DFT results

Compound & Space group & System & Theory & Result & observed \\
\hline
MoSi$_3$C$_4$ & P3m1 & - & PET-OMAD-S (machine-learned potential) & lowest ω$_{opt}$(Γ) (< 0 if imaginary) 102.3 cm⁻¹; average linear thermal expansion coefficient at 300 K 1.618 ppm/K; average Grüneisen parameter at 300 K 0.437; molar heat capacity at constant pressure and 300 K 124.32 J/(mol K); entropy at 298.15 K 108.32 J/(mol K) & - \\
pyrite-type RuS$_2$ & - & - & DFT-PBEsol & lowest ω$_{opt}$(Γ) (< 0 if imaginary) 178.7 cm⁻¹; average linear thermal expansion coefficient at 300 K 5.949 ppm/K; average Grüneisen parameter at 300 K 1.495; molar heat capacity at constant pressure and 300 K 62.19 J/(mol K); entropy at 298.15 K 55.77 J/(mol K) & heat capacity 60.81 J/(mol K) (powder, 298.15 K, adiabatic calorimetry), standard entropy 56.04 J/(mol K) (powder, 298.15 K, adiabatic calorimetry) \\
SrZn$_2$As$_2$ & P$\bar{3}$m1 & - & DFT-PBEsol & lowest ω$_{opt}$(Γ) (< 0 if imaginary) 57.11 cm⁻¹; average linear thermal expansion coefficient at 300 K 13.89 ppm/K; linear thermal expansion coefficient perpendicular to the c axis at 300 K 12.15 ppm/K; CTE ∥ c at 300 K 17.38 ppm/K; average Grüneisen parameter at 300 K 1.405; molar heat capacity at constant pressure and 300 K 121.80 J/(mol K) & - \\
PbFBr & P4/nmm & - & PET-OMAD-S (machine-learned potential) & lowest ω$_{opt}$(Γ) (< 0 if imaginary) 42.18 cm⁻¹; average linear thermal expansion coefficient at 300 K 34.57 ppm/K; average Grüneisen parameter at 300 K 2.252; molar heat capacity at constant pressure and 300 K 77.43 J/(mol K); entropy at 298.15 K 132.84 J/(mol K) & - \\
L10 PtZn & - & - & DFT-PBEsol & lowest ω$_{opt}$(Γ) (< 0 if imaginary) 160.4 cm⁻¹; average linear thermal expansion coefficient at 300 K 10.93 ppm/K; average Grüneisen parameter at 300 K 2.338; molar heat capacity at constant pressure and 300 K 49.24 J/(mol K); entropy at 298.15 K 74.80 J/(mol K) & - \\
L12 ScPd$_3$ & Pm$\bar{3}$m & - & PET-OMAD-S (machine-learned potential) & lowest ω$_{opt}$(Γ) (< 0 if imaginary) 138.2 cm⁻¹; average linear thermal expansion coefficient at 300 K 9.968 ppm/K; average Grüneisen parameter at 300 K 1.704; molar heat capacity at constant pressure and 300 K 96.72 J/(mol K); entropy at 298.15 K 140.84 J/(mol K) & - \\
half-Heusler LiZnN & - & - & DFT (LDA) & lowest ω$_{opt}$(Γ) (< 0 if imaginary) 356.0 cm⁻¹; average linear thermal expansion coefficient at 300 K 12.27 ppm/K; average Grüneisen parameter at 300 K 1.533; molar heat capacity at constant pressure and 300 K 57.03 J/(mol K); entropy at 298.15 K 51.39 J/(mol K) & - \\
YTlSe$_2$ & R$\bar{3}$m & - & DFT-PBEsol & lowest ω$_{opt}$(Γ) (< 0 if imaginary) 46.67 cm⁻¹; average linear thermal expansion coefficient at 300 K 17.46 ppm/K; linear thermal expansion coefficient perpendicular to the c axis at 300 K 13.65 ppm/K; CTE ∥ c at 300 K 25.08 ppm/K; average Grüneisen parameter at 300 K 1.618; molar heat capacity at constant pressure and 300 K 99.56 J/(mol K) & - \\
InAlSb$_2$ & R3m & - & PET-OMAD-S (machine-learned potential) & lowest ω$_{opt}$(Γ) (< 0 if imaginary) 44.33 cm⁻¹; average linear thermal expansion coefficient at 300 K 1.464 ppm/K; average Grüneisen parameter at 300 K 0.167; molar heat capacity at constant pressure and 300 K 94.20 J/(mol K); entropy at 298.15 K 152.44 J/(mol K) & - \\
KYS$_2$ & R$\bar{3}$m & - & PET-OMAD-S (machine-learned potential) & lowest ω$_{opt}$(Γ) (< 0 if imaginary) 102.5 cm⁻¹; average linear thermal expansion coefficient at 300 K 16.46 ppm/K; linear thermal expansion coefficient perpendicular to the c axis at 300 K 14.92 ppm/K; CTE ∥ c at 300 K 19.53 ppm/K; average Grüneisen parameter at 300 K 1.403; molar heat capacity at constant pressure and 300 K 95.48 J/(mol K) & - \\
NbRuNiSi$_2$ & I$\bar{4}$m2 & - & DFT-PBEsol & lowest ω$_{opt}$(Γ) (< 0 if imaginary) 119.3 cm⁻¹; average linear thermal expansion coefficient at 300 K 7.716 ppm/K; average Grüneisen parameter at 300 K 1.884; molar heat capacity at constant pressure and 300 K 110.90 J/(mol K); entropy at 298.15 K 131.75 J/(mol K) & - \\
A15 Ti$_3$Sb & - & - & PET-OMAD-S (machine-learned potential) & lowest ω$_{opt}$(Γ) (< 0 if imaginary) 93.72 cm⁻¹; average linear thermal expansion coefficient at 300 K 11.58 ppm/K; average Grüneisen parameter at 300 K 1.682; molar heat capacity at constant pressure and 300 K 95.84 J/(mol K); entropy at 298.15 K 129.28 J/(mol K) & - \\
A15 V$_3$Ir & - & - & PET-OMAD-S (machine-learned potential) & lowest ω$_{opt}$(Γ) (< 0 if imaginary) 130.8 cm⁻¹; average linear thermal expansion coefficient at 300 K 6.700 ppm/K; average Grüneisen parameter at 300 K 1.645; molar heat capacity at constant pressure and 300 K 92.32 J/(mol K); entropy at 298.15 K 109.24 J/(mol K) & - \\
NbSiC2 & P-4m2 & - & PET-OMAD-S (machine-learned potential) & lowest ω$_{opt}$(Γ) (< 0 if imaginary) 224.1 cm⁻¹; average linear thermal expansion coefficient at 300 K 2.390 ppm/K; average Grüneisen parameter at 300 K 0.605; molar heat capacity at constant pressure and 300 K 68.72 J/(mol K); entropy at 298.15 K 62.80 J/(mol K) & - \\
L10 AuCu & P4/mmm & - & PET-OMAD-S (machine-learned potential) & lowest ω$_{opt}$(Γ) (< 0 if imaginary) 145.4 cm⁻¹; average linear thermal expansion coefficient at 300 K 16.95 ppm/K; average Grüneisen parameter at 300 K 2.771; molar heat capacity at constant pressure and 300 K 50.32 J/(mol K); entropy at 298.15 K 81.38 J/(mol K) & AuCu (phase not stated): heat capacity 11.9 cal/(mol K) (298.15 K), standard entropy 19.1 cal/(mol K) (298.15 K); AuCu (ordered, face-centred tetragonal, P4/mmm): linear thermal expansion coefficient 13.3 10⁻⁶/K (293 K) \\
ε-TiH2 & I4/mmm & at 12 GPa & PET-OMAD-S (machine-learned potential) & lowest ω$_{opt}$(Γ) (< 0 if imaginary) 1243 cm⁻¹; average linear thermal expansion coefficient at 300 K 6.394 ppm/K; average Grüneisen parameter at 300 K 1.553; molar heat capacity at constant pressure and 300 K 25.845 J/(mol K); entropy at 298.15 K 25.125 J/(mol K) & TiH2 (Fm-3m) at ambient pressure: linear thermal expansion coefficient 12.53 10⁻⁶/K (powder, 303 to 673 K, in-situ EXAFS); TiH2 (I4/mmm) at ambient pressure: heat capacity 30.3 J/(mol K) (298.15 K), standard entropy 29.7 J/(mol K) (298.15 K) \\
Mn2B & I4/mcm & - & PET-OMAD-S (machine-learned potential) & lowest ω$_{opt}$(Γ) (< 0 if imaginary) 242.7 cm⁻¹; average linear thermal expansion coefficient at 300 K 7.795 ppm/K; average Grüneisen parameter at 300 K 1.876; molar heat capacity at constant pressure and 300 K 59.10 J/(mol K); entropy at 298.15 K 51.69 J/(mol K) & standard entropy 66.4 J/(mol K) (tetragonal, 298 K) \\
defect chalcopyrite HgIn$_2$Te$_4$ & - & - & PET-OMAD-S (machine-learned potential) & lowest ω$_{opt}$(Γ) (< 0 if imaginary) 36.67 cm⁻¹; average linear thermal expansion coefficient at 300 K 14.55 ppm/K; average Grüneisen parameter at 300 K 0.912; molar heat capacity at constant pressure and 300 K 172.69 J/(mol K); entropy at 298.15 K 341.60 J/(mol K) & - \\
Ga$_4$As$_3$Sb & P3m1 & - & DFT-PBEsol & lowest ω$_{opt}$(Γ) (< 0 if imaginary) 39.58 cm⁻¹; average linear thermal expansion coefficient at 300 K 6.014 ppm/K; linear thermal expansion coefficient perpendicular to the c axis at 300 K 5.990 ppm/K; CTE ∥ c at 300 K 6.063 ppm/K; average Grüneisen parameter at 300 K 0.704; molar heat capacity at constant pressure and 300 K 188.16 J/(mol K) & - \\
alpha-Ti & P63/mmc & - & DFT-PBEsol & lowest ω$_{opt}$(Γ) (< 0 if imaginary) 126.5 cm⁻¹; average linear thermal expansion coefficient at 300 K 7.448 ppm/K; average Grüneisen parameter at 300 K 1.101; molar heat capacity at constant pressure and 300 K 24.32 J/(mol K); entropy at 298.15 K 31.76 J/(mol K) & linear thermal expansion coefficient 8.6 10⁻⁶/K (α, 293 K), Grüneisen parameter 1.2, heat capacity 24.8 J/(mol K) (298 K, commercially pure, grade 2), standard entropy 7.24 cal/(mol K) (α, 298 K) \\
SrGaSnH & P3m1 & - & PET-OMAD-S (machine-learned potential) & lowest ω$_{opt}$(Γ) (< 0 if imaginary) 106.8 cm⁻¹; average linear thermal expansion coefficient at 300 K 17.86 ppm/K; linear thermal expansion coefficient perpendicular to the c axis at 300 K 14.10 ppm/K; CTE ∥ c at 300 K 25.37 ppm/K; average Grüneisen parameter at 300 K 1.319; molar heat capacity at constant pressure and 300 K 82.16 J/(mol K) & - \\
CoCuAl$_2$ & Fm$\bar{3}$m & - & DFT-PBEsol & lowest ω$_{opt}$(Γ) (< 0 if imaginary) 158.8 cm⁻¹; average linear thermal expansion coefficient at 300 K 12.83 ppm/K; average Grüneisen parameter at 300 K 1.976; molar heat capacity at constant pressure and 300 K 93.00 J/(mol K); entropy at 298.15 K 107.96 J/(mol K) & - \\
thortveitite-type Lu$_2$Si$_2$O$_7$ & - & - & PET-OMAD-S (machine-learned potential) & lowest ω$_{opt}$(Γ) (< 0 if imaginary) 95.18 cm⁻¹; average linear thermal expansion coefficient at 300 K -1.818 ppm/K; average Grüneisen parameter at 300 K -0.325; molar heat capacity at constant pressure and 300 K 195.8 J/(mol K); entropy at 298.15 K 207.8 J/(mol K) & linear thermal expansion coefficient 5.4 10⁻⁶/K (polycrystal, 295 to 1523 K, dilatometry up to 1250 °C) \\
B$_2$NAs & P$\bar{4}$m2 & - & DFT-PBEsol & lowest ω$_{opt}$(Γ) (< 0 if imaginary) 304.6 cm⁻¹; average linear thermal expansion coefficient at 300 K 5.082 ppm/K; linear thermal expansion coefficient perpendicular to the c axis at 300 K 6.447 ppm/K; CTE ∥ c at 300 K 2.350 ppm/K; average Grüneisen parameter at 300 K 1.193; molar heat capacity at constant pressure and 300 K 60.12 J/(mol K) & - \\
PbFI & P4/nmm & - & DFT-PBEsol & lowest ω$_{opt}$(Γ) (< 0 if imaginary) 40.45 cm⁻¹; average linear thermal expansion coefficient at 300 K 25.82 ppm/K; average Grüneisen parameter at 300 K 0.706; molar heat capacity at constant pressure and 300 K 73.74 J/(mol K); entropy at 298.15 K 138.57 J/(mol K) & - \\
ZrIrSi$_3$ & I4mm & - & DFT-PBEsol & lowest ω$_{opt}$(Γ) (< 0 if imaginary) 84.50 cm⁻¹; average linear thermal expansion coefficient at 300 K 13.48 ppm/K; average Grüneisen parameter at 300 K 2.775; molar heat capacity at constant pressure and 300 K 115.10 J/(mol K); entropy at 298.15 K 156.15 J/(mol K) & - \\
Li$_2$PtIn & F$\bar{4}$3m & - & DFT-PBEsol & lowest ω$_{opt}$(Γ) (< 0 if imaginary) 137.2 cm⁻¹; average linear thermal expansion coefficient at 300 K 15.11 ppm/K; average Grüneisen parameter at 300 K 1.548; molar heat capacity at constant pressure and 300 K 92.36 J/(mol K); entropy at 298.15 K 127.28 J/(mol K) & - \\
Hf$_2$TiC$_3$ & P$\bar{3}$m1 & - & PET-OMAD-S (machine-learned potential) & lowest ω$_{opt}$(Γ) (< 0 if imaginary) 115.5 cm⁻¹; average linear thermal expansion coefficient at 300 K 6.904 ppm/K; linear thermal expansion coefficient perpendicular to the c axis at 300 K 5.903 ppm/K; CTE ∥ c at 300 K 8.905 ppm/K; average Grüneisen parameter at 300 K 1.776; molar heat capacity at constant pressure and 300 K 112.32 J/(mol K) & - \\
L12 ZrIr$_3$ & Pm$\bar{3}$m & - & DFT-PBEsol & lowest ω$_{opt}$(Γ) (< 0 if imaginary) 142.5 cm⁻¹; average linear thermal expansion coefficient at 300 K 6.577 ppm/K; average Grüneisen parameter at 300 K 2.241; molar heat capacity at constant pressure and 300 K 98.28 J/(mol K); entropy at 298.15 K 137.52 J/(mol K) & - \\
3R-CaSi2 & R-3m & - & PET-OMAD-S (machine-learned potential) & lowest ω$_{opt}$(Γ) (< 0 if imaginary) 168.9 cm⁻¹; average linear thermal expansion coefficient at 300 K 9.152 ppm/K; linear thermal expansion coefficient perpendicular to the c axis at 300 K 5.944 ppm/K; CTE ∥ c at 300 K 15.57 ppm/K; average Grüneisen parameter at 300 K 1.018; molar heat capacity at constant pressure and 300 K 66.75 J/(mol K) & - \\
CdZn$_2$Se$_3$ & I$\bar{4}$m2 & - & DFT-PBEsol & lowest ω$_{opt}$(Γ) (< 0 if imaginary) 47.56 cm⁻¹; average linear thermal expansion coefficient at 300 K 6.379 ppm/K; average Grüneisen parameter at 300 K 0.706; molar heat capacity at constant pressure and 300 K 143.40 J/(mol K); entropy at 298.15 K 231.54 J/(mol K) & - \\
antifluorite Na$_2$O & - & - & DFT-PBEsol & lowest ω$_{opt}$(Γ) (< 0 if imaginary) 238.3 cm⁻¹; average linear thermal expansion coefficient at 300 K 26.95 ppm/K; average Grüneisen parameter at 300 K 1.504; molar heat capacity at constant pressure and 300 K 69.27 J/(mol K); entropy at 298.15 K 75.27 J/(mol K) & heat capacity 69.12 J/(mol K) (298 K), standard entropy 75.1 J/(mol K) (298 K) \\